DFT results

[a hybrid's calculation of manganese's light (HSE06 ΔSCF on r2SCAN+U's structure, scaled to measurement)] ilmenite-type magnesium metastannate: photon energy of Mn(II) emission = 1.94 eV
[a hybrid's calculation of manganese's light (HSE06 ΔSCF on r2SCAN+U's structure, scaled to measurement)] α-PbO2-type zinc fluoride: photon energy of Mn(II) emission = 2.181 eV
[a hybrid's calculation of manganese's light (HSE06 ΔSCF on r2SCAN+U's structure, scaled to measurement)] BiMg2O2(PO4) (Cmcm): photon energy of Mn(II) emission = 1.588 eV
[a hybrid's calculation of manganese's light (HSE06 ΔSCF on r2SCAN+U's structure, scaled to measurement)] Ca2AlF7 (Pnma): photon energy of Mn(II) emission = 2.321 eV
[a hybrid's calculation of manganese's light (HSE06 ΔSCF on r2SCAN+U's structure, scaled to measurement)] Mg2Sn3O8 (P63mc): photon energy of Mn(II) emission = 2.18 eV
[a hybrid's calculation of manganese's light (HSE06 ΔSCF on r2SCAN+U's structure, scaled to measurement)] BaZnAlF7 (C2/c), ion: Mn2+: photon energy of Mn(II) emission = 2.36 eV
[a hybrid's calculation of manganese's light (HSE06 ΔSCF on r2SCAN+U's structure, scaled to measurement)] MgBeAlF7 (Cmce): photon energy of Mn(II) emission = 2.16 eV
[a hybrid's calculation of manganese's light (HSE06 ΔSCF on r2SCAN+U's structure, scaled to measurement)] Mg2Au3TaO6 (C2/m): photon energy of Mn(II) emission = 1.45 eV